{"formula": "Cu₄SnTe₄", "sg": "I-42m", "xc": "BEEF-vdW", "mean atomic volume [Å³/atom]": 26.3}
{"formula": "LiSrVF₆", "sg": "P312", "xc": "r²SCAN+U", "mean atomic volume [Å³/atom]": 13.6}
{"formula": "CsAgMgTe₂", "sg": "I-4m2", "case": "+3% strain applied along the [100] axis", "xc": "PBEsol+D3", "mean atomic volume [Å³/atom]": 32.0}
{"formula": "MgSc₃CrZr₃N₈", "sg": "P2/m", "xc": "DFT (r2SCAN)", "mean atomic volume [Å³/atom]": 11.2}
{"formula": "Ir₃Si₄", "sg": "Pnma", "xc": "DFT (r2SCAN)", "mean atomic volume [Å³/atom]": 14.5}
{"formula": "ordered RbBr₀.₇₅I₀.₂₅", "sg": "Cmmm", "xc": "AM05", "mean atomic volume [Å³/atom]": 44.9}
{"formula": "Tm5Cd3", "sg": "P4/mmm", "xc": "DFT (r2SCAN)", "mean atomic volume [Å³/atom]": 26.4}
{"formula": "NaTlBeI₄", "sg": "P2₁/m", "xc": "r²SCAN+rVV10", "mean atomic volume [Å³/atom]": 35.0}
{"formula": "SnSi₅", "sg": "I-4m2", "xc": "PET-OMAD-S (machine-learned potential)", "mean atomic volume [Å³/atom]": 22.1}
{"formula": "BaCaZn2Si2", "sg": "P-3m1", "xc": "PET-OMAD-S (machine-learned potential)", "mean atomic volume [Å³/atom]": 22.9}
{"formula": "BaCu₄As₂", "sg": "Cmmm", "experimental value": "BaCu4As2 (R-3m): volume = 18.09 Å³/atom (diffraction)", "xc": "DFT (r2SCAN)", "mean atomic volume [Å³/atom]": 18.5}
{"formula": "CrNb₂CN₂", "sg": "Immm", "case": "+3% (010) biaxial strain", "xc": "DFT (r2SCAN)", "mean atomic volume [Å³/atom]": 10.9}
{"formula": "PdFe₆", "sg": "C2/m", "xc": "DFT-PBEsol", "mean atomic volume [Å³/atom]": 11.8}
{"formula": "BaCa7Mn15BeP16", "sg": "P3m1", "xc": "DFT (r2SCAN)", "mean atomic volume [Å³/atom]": 19.7}
{"formula": "MgCoNi2C", "sg": "P4/mmm", "xc": "DFT (r2SCAN)", "mean atomic volume [Å³/atom]": 10.9}
{"formula": "HfZr3Ge4Sb4", "sg": "I4mm", "xc": "DFT (r2SCAN)", "mean atomic volume [Å³/atom]": 21.1}